Task: estimate the DD-RSH-CAM result for a Mg substitutional on Ga (MgGa) in Ga2Si2O7 (space group P21/c) (remark: further charges may be stable).
Answer: transition level below conduction band (+1/0) 6.45 eV, transition level above valence band (0/-1) 2.94 eV and transition level below conduction band (0/-1) 5.08 eV

Task: estimate the r2SCAN result for NaGaSi2O6 (space group C2/c).
Answer: elastic constant (C44) 82.7 GPa, elastic constant (C55) 60.3 GPa, elastic constant (C66) 72.0 GPa, elastic constant (C15) 23.5 GPa, elastic constant (C25) 15.3 GPa and elastic constant (C35) 4.3 GPa

Task: estimate the r2SCAN+rVV10 with HSE06 band edges result for As vacancy in CuGa2AsTe2 (space group I-4m2).
Answer: unpaired electrons (charge +1) 0.00, unpaired electrons (charge -1) 0.00, unpaired electrons (charge -2) 1 and unpaired electrons (charge -3) 0.00

Q: What does LAK give for delafossite copper(I) aluminate (space group R-3m) (-2% [0001] uniaxial strain)?
A: The volume is 10.1 Å³ per atom.
As measured, unstrained CuAlO2 (R-3m) has a volume of 10.04 Å³/atom (diffraction).